Calculated properties

According to r²SCAN, Mg3CuSi2 (space group Pnma) has a Cu-3d N(EF) per eV per Cu atom of 0.12 and a Si-3p N(EF) per eV per Si atom of 0.70.
According to r²SCAN, CaPtAu2Ga4 (space group R-3m) has a real dielectric function ε1(633 nm) of -15 and an ε2 at 633 nm of 27.
According to r²SCAN, SrPtGeO5 (space group C2/c) has an electron DOS mass mde of 1.0 m₀, an effective density of states in the conduction band at 300 K of 2.7e+19 cm⁻³, an energy difference between the first and second conduction bands of 0.53 eV, a hole effective mass of 1.8 m₀, a valence-band density-of-states effective mass of 6.3 m₀ and a VB effective density of states at 300 K of 3.9e+20 cm⁻³.
At the r²SCAN level, SrPd4As3 (space group P4/mmm) shows a lightness (L*) of 76, a CIELAB a* of -2, a color parameter b* of 13 and a CIELAB chroma C* of 13.
According to r²SCAN+U+rVV10, WSeF2 (space group Cmme) has a largest site-resolved magnetic moment of 0.53 μ_B, a μ_0M_s of 0.00 T and a magnetic energy difference ΔE = E_other − EFM (lowest-energy other order) of -60 meV per magnetic atom.
At the r²SCAN+rVV10 level, Y2MgTe4 (space group C2/m) shows a one-dimensional rms displacement of Y atoms at 0 K of 0.042 Å, a one-dimensional rms displacement of Mg atoms at 0 K of 0.066 Å and a one-dimensional rms displacement of Te atoms at 0 K of 0.040 Å.
At the r²SCAN shifted to the HSE06 gap level, CaSi2O5 (space group P-1) shows a direct absorption edge (α = 1 μm⁻¹) of 7.47 eV, a calculated absorption onset energy minus bandgap of 0.53 eV, a direct absorption edge (α = 10 μm⁻¹) of 8.40 eV, a direct optical absorption coefficient α at λ = 589 nm of 0.00 per μm and a η_max of an ideal 0.5 μm thick solar cell (direct transitions only) of 0.0 %.
At the r²SCAN+rVV10 level, K3GeTe3 (space group C2/c) shows a bulk modulus B0 of 13 GPa.
At the r²SCAN+rVV10 level, SrLaCu2Sb2 (space group P-3m1) shows a La NQCC (absolute value) of 3.39 MHz, a highest ν_NQR(La) of 0.726 MHz, a Vzz(Cu) of 5.19 ×10²¹ V/m², a copper electric field gradient (EFG) asymmetry parameter of 0.00, a Cu NQCC (absolute value) of 27.6 MHz and a highest ν_NQR(Cu) of 13.8 MHz.
According to r²SCAN+rVV10, RbSrNpCl6 (space group P-31c) has a formation enthalpy of -2.54 eV/atom.
According to r²SCAN, MgRhAu (space group Cm) has a second-order elastic constant C11 of 200 GPa, a second-order elastic constant C12 of 127 GPa, a second-order elastic constant C13 of 91.3 GPa, a second-order elastic constant C22 of 191 GPa, a second-order elastic constant C23 of 111 GPa and a second-order elastic constant C33 of 229 GPa.
According to r²SCAN+U and HSE06, CaMn(BO3)2 (space group R-3) has a static relative permittivity of 9.8.
According to r²SCAN+rVV10, SrSc2Te4 (space group Pnma) has an interband spacing to the next-higher band at the electron band edge of 0.38 eV, a minimum VB1–VB2 splitting over states near the VBM of 0.11 eV, a hole effective mass in the lightest direction of 0.22 m₀, a mh* along the heaviest direction of 1.47 m₀, an energy separation between the VBM and the opposite-spin valence band edge of 0.00 eV and a vertical energy spacing from the valence band edge to the next band below of 0.19 eV.
At the r²SCAN level, Ga2Ge7 (space group P-3m1) shows a ΔE vs. competing phases of 22 meV atom⁻¹ and a DOS(EF) of 0.10 per eV per atom.
According to r²SCAN, Sc3ZrSn2 (space group P-4m2) has a mean atomic volume of 23.7 Å³/atom.
According to HSE06, TiCu2Pt2 (space group I4/mmm) has a density of states N(E) averaged over approximately EF ± 0.2 eV of 0.344 states/eV per atom.
At the r²SCAN level, the (102) surface of LaSiP3 (space group P21/c) (ending in La over P, from the bulk band edges) shows a surface electron affinity of 3.56 eV.
According to r²SCAN, NaCdSbS3 (space group C2/c) has an energy above the convex hull of 10 meV atom⁻¹, a crystal binding energy relative to isolated atoms of 3.06 eV/atom, a ρ_calc of 4.15 g/cc and a formation enthalpy with spin-orbit coupling of -0.793 eV/atom. Experiment gives NaCdSbS3 (monoclinic) a density of 4.23 g/cm³ (X-ray density from unit cell).
According to r²SCAN, LaNi2P2 (space group I4/mmm) (+1% biaxial strain in the (001) plane) has an e-ph resistivity at 300 K (I ∥ ab) of 40.61 μΩ-cm, a c-axis ρe-ph at 300 K of 24.21 μΩ-cm, an electron-phonon coupling strength λ of 0.518 and an electron mean free path at 300 K of 5.911 nm. In experiments on unstrained LaNi2P2 (I4/mmm), the resistivity is 152 μΩ cm (polycrystal, 300 K, four-probe ac).
According to r²SCAN, CaTcO3 (space group Pnma) has a ρ_calc of 5.33 g/cc and a crystal binding energy relative to isolated atoms of 5.81 eV/atom.
At the BEEF-vdW level, FePtAl (space group P6_3/mmc) shows a magnetic moment of 0.91 μ_B/atom.
According to r²SCAN, Cu8Zn3 (space group C2/m) has a second-order elastic constant C11 of 218 GPa, a second-order elastic constant C12 of 133 GPa, a second-order elastic constant C13 of 92.4 GPa, a second-order elastic constant C22 of 177 GPa, a second-order elastic constant C23 of 132 GPa and a second-order elastic constant C33 of 217 GPa.
According to r²SCAN, Ti2V3Tc4 (space group P-3m1) has a magnetic moment of 0.00 μ_B/atom.
According to r²SCAN+U, NiSnF6 (space group R-3) has a magnetic moment of 0.00 μ_B/atom.